Computed values

compound & symmetry & case & experiment & functional & remark & result \\
\hline
cubic Fr$_2$NaAsI$_6$ & Fm-3m & - & - & r2SCAN+rVV10 & - & orientation-averaged dn/dp 51.75 10⁻³ per GPa; maximum stress-optic constant C 69.62 per TPa; largest longitudinal-mode acousto-optic figure of merit 156.9 10⁻¹⁵ s³/kg; maximum Brillouin figure of merit n⁷p²/(ρv) 628.7 10⁻⁹ m² s/kg \\
monoclinic bismuth phosphate (BiPO$_4$) & P2$_1$/m & - & density 6.323 g/cm³ & DFT (PBE) & - & mass per unit volume 5.94 g/cc; energy relative to competing phases -82 meV per atom; E$_{coh}$ per atom 5.01 eV/atom \\
cubic perovskite PbSnO3 & Pm-3m & at 5 GPa & - & DFT (PBEsol) & - & Poisson's ratio (Voigt–Reuss–Hill average) 0.284; polycrystalline longitudinal elastic wave velocity v$_l$ 5.747 km/s; v$_t$ (polycrystal) 3.154 km/s; θ$_D$ from the mean sound velocity 443.8 K \\
tetragonal SrNi$_2$B$_2$C & I4/mmm & - & - & DFT (PBE) & - & E$_f$ -0.24 eV/atom \\
zinc-blende GaN & F-43m & (110) surface, 4.8 Å film & GaN (P63mc): surface electron affinity 4.11 eV (n-type) & hybrid DFT (HSE06) & - & surface electron affinity (EA) 4.01 eV \\
zinc blende cadmium telluride & F-43m & - & highest zone-centre phonon 141 cm⁻¹ (Raman scattering) & DFT (PBEsol) & without LO-TO splitting & top zone-centre optical mode 142 cm⁻¹ \\
monoclinic potassium bismuth tungstate (KBiW$_2$O$_8$) & C2/c & Nb replacing W & - & the study of a defect (r2SCAN, along one configuration coordinate) & - & defect Huang-Rhys factor S 18.5 \\
rhombohedral Cu$_2$InGaO$_4$ & R-3m & - & - & DFT (PBEsol) & - & E$_f$ -1.25 eV/atom \\
Na4WO5 & I4 & - & - & DFT (PBE) & - & V/N 13.2 Å³ per atom \\
As$_{2}$B$_{3}$CuS$_{2}$ & No. 31 & - & - & DFT (r2SCAN) & - & mass per unit volume 4.59 g/cc; E$_{coh}$ per atom 4.30 eV/atom \\
B2 ZrRu & Pm-3m & - & formation enthalpy -137 kJ/mol (calorimetry) & DFT (r2SCAN) & - & E$_f$ -0.73 eV/atom \\
monoclinic Li$_4$HfGeN$_4$ & P2$_1$/m & - & - & hybrid DFT (HSE06) & - & calculated E$_g$ 3.43 eV \\